Computed values

Sr2CrN3 (P-1, #2)
functional: r2SCAN
shear modulus G: 49.0 GPa
tensile modulus: 126 GPa
Poisson ratio: 0.28
ρ_calc: 4.79 g/cm³
K: 94.9 GPa
universal anisotropy factor AU: 0.59

LaAg6Al6 (Immm)
functional: r2SCAN
shear modulus G: 42.5 GPa
tensile modulus: 111 GPa
Poisson ratio: 0.31
ρ_calc: 6.77 g/cm³
K: 94.8 GPa
universal anisotropy factor AU: 0.27

Nb2NiSi2 (Immm, #71)
functional: r2SCAN
shear modulus G: 136 GPa
tensile modulus: 337 GPa
Poisson ratio: 0.24
ρ_calc: 7.07 g/cm³
K: 216 GPa
universal anisotropy factor AU: 0.10

Sr2BiO4 (Pbam, #55)
functional: r²SCAN+rVV10
shear modulus G: 49 GPa
tensile modulus: 127 GPa

Ni5GaSe2 (I4/mmm, #139)
functional: r²SCAN+rVV10
shear modulus G: 38.3 GPa
tensile modulus: 94.3 GPa
Poisson ratio: 0.23
ρ_calc: 7.49 g/cm³
K: 52.4 GPa
universal anisotropy factor AU: 2.0

Pd3PtB2 (Pm, #6)
functional: r2SCAN
shear modulus G: 46 GPa
tensile modulus: 128 GPa

ScZrTe (P4/nmm, #129)
functional: r2SCAN
shear modulus G: 26.9 GPa
tensile modulus: 73.3 GPa
Poisson ratio: 0.36
ρ_calc: 6.40 g/cm³
K: 90.5 GPa
universal anisotropy factor AU: 9.6

MgCrB4 (Pbam, #55)
functional: r2SCAN
shear modulus G: 152 GPa
tensile modulus: 356 GPa
Poisson ratio: 0.17
ρ_calc: 3.67 g/cm³
K: 175 GPa
universal anisotropy factor AU: 0.28

epsilon-GaSe
functional: r²SCAN+rVV10
shear modulus G: 19.7 GPa
tensile modulus: 48.9 GPa
Poisson ratio: 0.24
ρ_calc: 5.03 g/cm³
K: 26.1 GPa
universal anisotropy factor AU: 3.3
experimental value: bulk modulus 35.5 GPa (synchrotron X-ray diffraction in a diamond anvil cell); GaSe (hexagonal, layered): density 5.03 g/cm³

Ba2MgAu6Al (R-3m, #166)
functional: r2SCAN
shear modulus G: 16.1 GPa
tensile modulus: 44.3 GPa
Poisson ratio: 0.38
ρ_calc: 9.97 g/cm³
K: 61.2 GPa
universal anisotropy factor AU: 1.7

PtTi14As7Te14 (R-3, #148)
functional: r2SCAN
shear modulus G: 32 GPa
tensile modulus: 80 GPa

MgRh2 (P63/mmc)
functional: r2SCAN
shear modulus G: 57.5 GPa
tensile modulus: 155 GPa
Poisson ratio: 0.35
ρ_calc: 8.12 g/cm³
K: 169 GPa
universal anisotropy factor AU: 1.1

TiIr2Cu (P4/mmm, #123)
functional: r2SCAN
shear modulus G: 114 GPa
tensile modulus: 299 GPa
Poisson ratio: 0.31
ρ_calc: 15 g/cm³
K: 260 GPa
universal anisotropy factor AU: 0.66

CaTiAs2 (R-3m, #166)
functional: r2SCAN
shear modulus G: 48 GPa
tensile modulus: 119 GPa

NiSc4N3 (P4mm, #99)
functional: LDA
shear modulus G: 116 GPa
tensile modulus: 287 GPa

FeNb4S8 (P63/mmc, #194)
functional: r2SCAN
shear modulus G: 57.5 GPa
tensile modulus: 139 GPa
Poisson ratio: 0.21
ρ_calc: 4.81 g/cm³
K: 76.8 GPa
universal anisotropy factor AU: 0.45

Ti2In (I4/mmm, #139)
functional: r2SCAN
shear modulus G: 43.1 GPa
tensile modulus: 114 GPa
Poisson ratio: 0.32
ρ_calc: 6.28 g/cm³
K: 106 GPa
universal anisotropy factor AU: 9.0

LaZnAl3 (I-4m2, #119)
functional: r2SCAN
shear modulus G: 39.2 GPa
tensile modulus: 100 GPa
Poisson ratio: 0.27
ρ_calc: 4.59 g/cm³
K: 73.5 GPa

Cs3AlO3 (P21/c, #14)
functional: r2SCAN
shear modulus G: 9.9 GPa
tensile modulus: 26.1 GPa
Poisson ratio: 0.33
ρ_calc: 4.75 g/cm³
K: 22.8 GPa
universal anisotropy factor AU: 1.8

Hf6IrSb2 (P-62m, #189)
functional: r2SCAN
shear modulus G: 73 GPa
tensile modulus: 186 GPa

CaRhIrSi2 (I-4m2)
functional: r2SCAN
shear modulus G: 92.6 GPa
tensile modulus: 228 GPa
Poisson ratio: 0.23
ρ_calc: 7.81 g/cm³
K: 139 GPa
universal anisotropy factor AU: 0.25

Mg2Si (Fm-3m)
functional: r2SCAN
shear modulus G: 51.1 GPa
tensile modulus: 119 GPa
Poisson ratio: 0.16
ρ_calc: 2.00 g/cm³
K: 58.2 GPa
universal anisotropy factor AU: 0.00
experimental value: shear modulus 47.6 GPa (single crystal, isotropic average of measured single-crystal elastic constants), Young's modulus 120 GPa (antifluorite), Poisson's ratio 0.18, density 1.94 g/cm³ (fluorite, 293 K), bulk modulus 57 GPa

B2 TiCo, spin-restricted
functional: r2SCAN
shear modulus G: 27.4 GPa
tensile modulus: 78.6 GPa
experimental value: TiCo (Pm-3m): shear modulus 54 GPa, Young's modulus 143 GPa

ZnMnO(AsO4) (Pnma, #62)
functional: r²SCAN+U
shear modulus G: 28.6 GPa
tensile modulus: 75.2 GPa
Poisson ratio: 0.32
ρ_calc: 4.50 g/cm³
K: 60.1 GPa
universal anisotropy factor AU: 2.3

OsIr3Al4 (Im-3m, #229)
functional: PBEsol
shear modulus G: 144 GPa
tensile modulus: 363 GPa

Sr2PdH4 (Pnma, #62)
functional: r2SCAN
shear modulus G: 29.5 GPa
tensile modulus: 73.7 GPa
Poisson ratio: 0.25
ρ_calc: 4.68 g/cm³
K: 48.9 GPa
universal anisotropy factor AU: 0.05

Cu6TiNbTe8 (P-4m2, #115)
functional: r²SCAN+rVV10
shear modulus G: 19.4 GPa
tensile modulus: 49.1 GPa
Poisson ratio: 0.27
ρ_calc: 6.28 g/cm³
K: 35.1 GPa
universal anisotropy factor AU: 0.01

Fe2Co2Ga (R-3m, #166)
functional: r2SCAN
shear modulus G: 93 GPa
tensile modulus: 237 GPa

Mn3O4 (I41/a, #88)
functional: r²SCAN+U
shear modulus G: 52.4 GPa
tensile modulus: 142 GPa
Poisson ratio: 0.35
ρ_calc: 4.85 g/cm³
K: 159 GPa
universal anisotropy factor AU: 0.62
experimental value: Mn3O4 (I41/amd): density 4.85 g/cm³, bulk modulus 137.4 GPa

Cd3BeS4 (I-42m, #121)
functional: r²SCAN+rVV10
shear modulus G: 24 GPa
tensile modulus: 64 GPa

TbCrTeO6 (P-31c, #163)
functional: r²SCAN+U
shear modulus G: 80.0 GPa
tensile modulus: 207 GPa
Poisson ratio: 0.29
ρ_calc: 6.48 g/cm³
K: 160 GPa
universal anisotropy factor AU: 0.52

CuMgS2 (R3m, #160)
functional: r2SCAN
shear modulus G: 17 GPa
tensile modulus: 48 GPa